Calculated properties

We ran r2SCAN meta-GGA on ZrSiO4 (zirconium orthosilicate) (space group Pmn2_1) and found that its volume is 10.9 Å³/atom. As measured, ZrSiO4 (I41/amd) has a volume of 10.94 Å³/atom (diffraction).
We ran r2SCAN+rVV10 on InAu2SbSe4 (space group P1) (at 300 K) and found that its cubic forces at classical thermal displacements percent of harmonic is 22, its four phonon percent of heat carrying phonons scattering is 15 and its tunnelling percent of conductivity is 23.
We ran r2SCAN + spin-orbit coupling on C4H4Br2O2 (space group Pbca) and found that its valence spin splitting is 0.00 meV, its valence spin splitting coefficient α is 0.00 eV Å, its conduction spin splitting is 0.00 meV and its conduction spin splitting coefficient α is 0.00 eV Å.
We ran r2SCAN meta-GGA on Zn9LaCa2 (space group R-3m) and found that its reflectance (450 nm) is 63 %, its reflectance (550 nm) is 73 %, its reflectance (633 nm) is 74 % and its reflectance (650 nm) is 74 %.
We ran r2SCAN meta-GGA on Mg3TeO6 (space group R3) and found that its elastic constant (C11) is 287 GPa, its elastic constant (C12) is 107 GPa, its elastic constant (C13) is 79.4 GPa, its elastic constant (C33) is 263 GPa, its elastic constant (C44) is 81.9 GPa and its elastic constant (C14) is 13.1 GPa.
When Gd_Ag in Ag6W3O20Te4 (space group C2/c) (site 8f at 0.11 0.15 0.7) is calculated with HSE06 hybrid DFT (remark: further charges may be stable; 4f levels left out), the transition level above valence band (+2/0) is 2.77 eV and the transition level below conduction band (+2/0) is 1.12 eV.
We ran HSE06 hybrid DFT on interstitial Ti in La2Ti2O7 (space group P21) and found that its zero phonon line (hole capture at charge +3) is 3.56 eV, its relaxation energy (hole capture at charge +3) is 1.09 eV, its mean phonon energy (hole capture at charge +3) is 77 meV, its lower bound on the Huang Rhys factor (hole capture at charge +3) is 14.2, its classical barrier to nonradiative capture (hole capture at charge +3) is 1.39 eV and its emission peak if radiative (hole capture at charge +3) is 2.46 eV.
We ran r2SCAN meta-GGA on AmCe5N6 (space group C2/m) and found that its sizes of spin moments (with spin-orbit coupling, Ce) is 0.48 μB and its sizes of spin moments (with spin-orbit coupling, Am) is 5.55 μB.